We ran r2SCAN on Sc5Se7 (C2/m) and found that its bulk modulus B_0 is 74 GPa. We ran EAM (force field) on tetragonal FeCo2Pd (P4mm) and found that its bulk modulus B_0 is 173 GPa. We ran r2SCAN on trigonal Y3Cu2Ga (P-3m1) and found that its bulk modulus B_0 is 73 GPa. When Ti3GeN2 (P63/mmc) is calculated with PET-MAD-S 1.6 (machine-learned potential), the bulk modulus B_0 is 186 GPa. We ran r2SCAN on orthorhombic BaLaGaTaN3 (Cmcm) and found that its bulk modulus B_0 is 91 GPa. We ran r2SCAN on orthorhombic RhZn2 (Cmcm) and found that its bulk modulus B_0 is 162 GPa. When BiI3 (P-31m) is calculated with r2SCAN+rVV10, the bulk modulus B_0 is 12 GPa. As measured, BiI3 (trigonal BiI3-type (hR24), R-3) has a bulk modulus of 11.7 GPa (high-pressure powder XRD). When orthorhombic La2Ir3Pd2B4 (Fmmm) is calculated with r2SCAN, the bulk modulus B_0 is 190 GPa. When orthorhombic Ni6OF11 (Amm2) is calculated with r2SCAN+U, the bulk modulus B_0 is 123 GPa. When tetragonal Hf2Ir2Sn (P4/mbm) is calculated with r2SCAN, the bulk modulus B_0 is 180 GPa. We ran r2SCAN on tetragonal KTi6Ru6Al2Bi2 (P-4m2) and found that its bulk modulus B_0 is 80 GPa. When AuAlTe (C2/m) is calculated with r2SCAN+rVV10, the bulk modulus B_0 is 32 GPa. We ran r2SCAN+U on Ba2CoB6O12 (R-3) and found that its bulk modulus B_0 is 70 GPa. We ran r2SCAN+U on NiGeO3 (R-3) and found that its bulk modulus B_0 is 216 GPa. We ran r2SCAN+rVV10 on triclinic K3BiO4 (P-1) and found that its bulk modulus B_0 is 40 GPa. When C6H12N2S2 (P21/c) is calculated with r2SCAN+rVV10, the bulk modulus B_0 is 15 GPa.